Simulation summary

- SnSeS (P3m1): HSE atomic volume 27.8 A^3/atom
- Ba2Ca (P-3m1): r2SCAN+rVV10 (remark: the magnetic order is undecided) highest magnetic moment on any atom 0.26 μB, magnetization 0.08 T, absolute value of the spin polarization at E_F 1 %, energy gain of the FM state over the most stable alternative spin configuration 23 meV per magnetic atom
- α-LiFeO2-type lithium indium oxide, +2% (001) biaxial strain: GGA-PBE electron effective mass 0.30 m_0
- CsSb4O6I (P6/mmm): r2SCAN, of the electrons alone, at long wavelengths birefringence Δn 0.364, refraction index 2.025
- Cr6YGe6 (P6/mmm): GGA-PBE atomic volume 14.4 A^3/atom
- Al2GaP2N (Cm): r2SCAN+D3(BJ) computed electronic band gap 0.78 eV
- MnFeO5P (C2/c): r2SCAN+U+rVV10 highest magnetic moment on any atom 4.16 μB, magnetization 0.00 T, energy gain of the FM state over the most stable alternative spin configuration -120.5 meV per magnetic atom
- Sr3N6C2 (P-1): r²SCAN magnetic moment 0.00 Bohr magnetons per atom
- sodium nickel oxide (Pmmn): r2SCAN+U highest magnetic moment on any atom 0.94 μB, magnetization 0.00 T, energy gain of the FM state over the most stable alternative spin configuration -52.4 meV per magnetic atom; vs experiment: NaNiO2 (monoclinic Jahn-Teller distorted layered structure, C2/m): ordered moment = 1 μB (powder, for Ni, neutron diffraction)
- Be(N3)Br (C2/c): r2SCAN+rVV10 (remark: without LO-TO splitting) ω_max(Γ) 2392 1/cm
- ottemannite Sn2S3 (Pnma): a calculation of effective masses (r2SCAN on HSE06+D3's structure, without spin-orbit coupling) m_h* along the lightest direction 0.56 m_0, effective hole mass m_h* along the direction of largest mass 2.30 m_0, energy separation to the next band at the valence band maximum 0.27 eV, minimum energy separation to the next conduction band for states near the CBM 0.00 eV, smallest separation ΔE_min to the next band for near-edge hole states 0.00 eV, splitting between the spin-up and spin-down conduction band minima 0.00 eV
- Tl3PbSe4 (Pm-3m): r²SCAN magnetic moment 0.00 Bohr magnetons per atom
- Al2Ga2InAs5 (Cm): PBE+D3 electron effective mass 0.04 m_0
- In2TeSe (Cm), nanosheet, 2L: PET-OMat-S+D3(BJ) (machine-learned potential) cleavage energy E_cl 0.31 J m-2
- Sn3CuLa (I4mm): isotropic Eliashberg theory in PBEsol isotropic Eliashberg T_c 2.5 K
- Cs5S2Cl (Pna21): r2SCAN+rVV10 shear modulus μ 6.4 GPa, modulus of elasticity in tension 16.6 GPa
- rutile MoO2 (P42/mnm): a test of r2SCAN+U's magnetic order (no splitting calculated) HSE06-calculated average altermagnetic (AM) splitting of opposite-spin bands 0.000 eV
- zinc-blende InP (F-43m), -1.5% uniaxial strain along [111]: GGA-PBEsol lattice parameter along the a axis 5.859 angstrom, density 4.816 g cm⁻³, mean nearest-neighbour distance 2.528 angstrom, shortest bond length from P to its first coordination sphere 2.528 angstrom, maximum first-shell bond length around phosphorus 2.540 angstrom, average transverse strain 0.363 %; vs experiment: unstrained InP (zincblende, F-43m): a = 5.869 Å (table headed low temperature), density = 4810 kg/m³ (298 K)
- BaLi2S2 (I4/mmm): r2SCAN+rVV10 with independent particles and HSE06's gap, at 589 nm birefringence Δn at 589 nm for a photon energy below the direct gap 0.012, n at 589 nm (for ħω < direct E_g) 2.23
- W9Fe2Cs3O30 (P1): r2SCAN+U density 6.52 g cm⁻³, ΔE vs. competing phases 53 meV per atom
- AgAuP3 (C2/m): r2SCAN+rVV10 E_form -0.08 eV/atom
- magnesium aluminate spinel: GGA-PBEsol direction-averaged hole mass m_h (harmonic mean) 2.464 m_0
- Cs2SnO3 (Cmcm): r²SCAN density 5.60 g cm⁻³, ΔE vs. competing phases -51 meV per atom, cohesive energy per atom 3.94 eV/atom
- barium tellurate (C2/c): AFQMC on cohesion (against r2SCAN) change in cohesive energy on going from DFT to auxiliary-field QMC -0.06 eV/atom
- ZrVS4 (P-6m2): r²SCAN density of states N(E) averaged over approximately E_F ± 0.2 eV 0.164 states/eV per atom, near-E_F spin polarization 28.97 %, maximum spin magnetic moment on a single atom 1.042 μB
- rock salt potassium chloride: GGA-PBEsol C44 6.36 GPa, ν_VRH 0.273, polycrystalline longitudinal elastic wave velocity v_l 3.964 km/s, v_t (polycrystal) 2.217 km/s, elastic Debye temperature θ_D 235.2 K; vs experiment: C44 = 6.2 GPa (rock-salt, single crystal, 293 K), Poisson's ratio = 0.276 (rock salt, single crystal, 297 K, Hill average of single-crystal elastic constants, resonance), longitudinal speed of sound = 3.945 km/s (rock salt, 295 K, Hill average from single-crystal elastic constants, ultrasonic pulse), transverse speed of sound = 2.187 km/s (rock salt, 295 K, Hill average from single-crystal elastic constants, ultrasonic pulse), Debye temperature = 230 K (sylvite)
- CuCsS2 (Cmcm), temperature: 300: PET-MAD, anharmonic (SCPH), at 300 K, on a structure that the potential relaxed and DFT didn't volume at room temperature from SCPH with a machine-learned potential 35.85 A^3/atom
- hexagonal zinc telluride (P63mc): r2SCAN+rVV10 computed E_g (direct) 1.88 eV; vs experiment: ZnTe (P63mc): band gap = 2.3 eV (nanostructure, micro-photoluminescence of single nanowires at room temperature)
- BeZrSi (P-6m2): r²SCAN shear modulus μ 122.7 GPa, modulus of elasticity in tension 286 GPa
- Ti5Te4 (I4/m): r²SCAN atomic volume 21.7 A^3/atom; vs experiment: volume = 21.65 Å³/atom (diffraction)
- Na2Al2Sb2O7 (P-3m1): r²SCAN electron effective mass 0.67 m_0
- Tl3Na (Pm-3m): PBEsol with the coupling to phonons electronic heat capacity coefficient γ_el 12.16 mJ/(mol K²)